wurtzite aluminum nitride in P6_3mc, C(N) center; hybrid DFT (HSE06); 300 K emission peak width (FWHM) for capture of a CBM electron by the 0 charge state 0.66 eV
Mn3OF8 in Cc; r²SCAN+U; closest Mn–O contact distance 1.74 angstrom; closest Mn–F contact distance 1.81 angstrom
Pt4Ag3Au5 in P-3m1; DFT (r2SCAN); enthalpy of formation -0.03 eV atom⁻¹
1T-SnSe2 in P-3m1, (01-13) surface, ending in Se over Sn, from the bulk band edges; hybrid DFT (HSE06); surface electron affinity (EA) 5.12 eV; vs lab value: SnSe2 (P-3m1): surface electron affinity = 5.18 eV (n-type)
GaSiS3 in P-31m, temperature: 300 K; r²SCAN+rVV10; ω at 50% κph accumulation (100 nm grains) 51 cm-1; ω at 90% κph accumulation (100 nm grains) 163 cm-1
FeZn2Al6 in P-62m, +1% biaxial strain in the (0001) plane; DFT (r2SCAN); lattice strain perpendicular to the (0001) planes -0.666 %
La16Mo7TeO48 in Cm; hybrid DFT (HSE06); V/N 16.1 Å3/atom
zinc-blende GaAs in F-43m, Be on Ga's site next to Sn on Ga's site; hybrid DFT (HSE06); magnetic moment (q = 0) 0 Bohr magnetons
Pd8AuAl2 in Immm; DFT (r2SCAN); average Bader volume of Pd 17.3 Å^3; average Bader volume of Au 17.2 Å^3; average Bader volume of Al 6.1 Å^3
HfZn2Ga in P4/mmm; DFT (r2SCAN); mean Bader charge on hafnium atoms 1.34 e; mean Bader charge on zinc atoms -0.36 e; mean Bader charge on gallium atoms -0.62 e
diaspore (AlO(OH)) in Pnma; DFT (r2SCAN); V/N 7.4 Å3/atom; vs lab value: volume = 7.38 Å³/atom (diffraction)
Ca5Au4 in P21/c; DFT (r2SCAN); absorptive part of the interband relative permittivity at 0.5 eV 77; absorptive part of the interband relative permittivity at 0.75 eV 49; absorptive part of the interband relative permittivity at 1 eV 37; absorptive part of the interband relative permittivity at 1.25 eV 25; absorptive part of the interband relative permittivity at 1.5 eV 18; absorptive part of the interband relative permittivity at 2 eV 9.6
SrNi5 in P6/mmm; DFT (r2SCAN); modulus of rigidity 59.8 GPa; modulus of elasticity in tension 155 GPa; Poisson's ratio ν 0.30; D_calc 7.46 g/cm3; inverse volume compressibility 125 GPa; universal anisotropy index (5G_V/GR + KV/KR − 6) 0.24
Bi3InSe6 in R3m; HSE06 + SOC; undoped conductivity σ along lattice vector a divided by scattering time τ at 300 K 0.0031 ×10¹⁸ per Ω m s; undoped conductivity σ along lattice vector a divided by scattering time τ at 600 K 0.15 ×10¹⁸ per Ω m s; undoped conductivity σ along lattice vector a divided by scattering time τ at 900 K 0.74 ×10¹⁸ per Ω m s
post-perovskite calcium ruthenium trioxide, temperature: 600 K; DFT (r2SCAN); size of cubic forces relative to harmonic forces in per cent for classical thermal motion 21; 100 × τ_4ph⁻¹/τ_total⁻¹ for heat-carrying modes 10; wave-like tunneling share of κL in percent 6
ZrBi2 in I4/mcm; r²SCAN+rVV10; optical absorption per unit volume of a small spherical particle in water between 400 and 700 nm 9.5 μm²/μm³; optical absorption per unit volume of a small spherical particle in water between 700 and 1350 nm 3.1 μm²/μm³
Ba2Mg4InSi3 in P-4m2; DFT (r2SCAN); optical absorption per unit volume of a small spherical particle in water between 400 and 700 nm 11 μm²/μm³; optical absorption per unit volume of a small spherical particle in water between 700 and 1350 nm 7.8 μm²/μm³
AgTlAt2 in I4/mcm; r²SCAN+rVV10; occupation n_6p per At atom 5.3; centroid of the occupied At 6p PDOS (E_VBM = 0) -1.85 eV
Cd5ZnO6 in C2/m, holes; HSE06 + SOC; 900 K Seebeck coefficient when doped to 1e+18 carriers per cubic centimeter 537 μV/K; 900 K Seebeck coefficient when doped to 1e+19 carriers per cubic centimeter 656 μV/K; 900 K Seebeck coefficient when doped to 1e+20 carriers per cubic centimeter 462 μV/K; 900 K Seebeck coefficient when doped to 1e+21 carriers per cubic centimeter 265 μV/K
La3Ga4Si2 in C2/m; DFT (r2SCAN); ε1 at 633 nm -2.4; optical dielectric constant (imaginary part, 633 nm) 18
Ruddlesden-Popper Sr2ZrO4 in I4/mmm; DFT (r2SCAN); magnitude of CQ(Zr) 4.98 MHz; Zr NQR frequency ν_NQR (highest line) 1.49 MHz
C12H12Cl2N4O4Pd in Cc; r²SCAN+rVV10; average Bader volume of Pd 22.0 Å^3; average Bader volume of C 10.3 Å^3; average Bader volume of O 16.1 Å^3; average Bader volume of N 9.5 Å^3; average Bader volume of H 5.0 Å^3; average Bader volume of Cl 32.0 Å^3
PdAu2Zn2 in R-3m; PBEsol+SOC; V/N 15.0 Å3/atom
double perovskite Ba2NiOsO6 (110), outermost layer 2 O, subsurface Ba2NiOsO2; DFT (r2SCAN); γ_surf 0.96 J/m²